| compound | space group | method | cell volume per atom [Å3/atom] | measured |
|---|---|---|---|---|
| ZrO2 | Pca2_1 | BLYP | 12.1 | volume 11.28 Å³/atom (diffraction) |
| La2MgPd3Si4 | P-4m2 | r2SCAN | 19.0 | - |
| YbCuAl2 | R-3m | r2SCAN | 17.7 | - |
| Mg4Rh2Bi5 | P2/m | r2SCAN | 24.1 | - |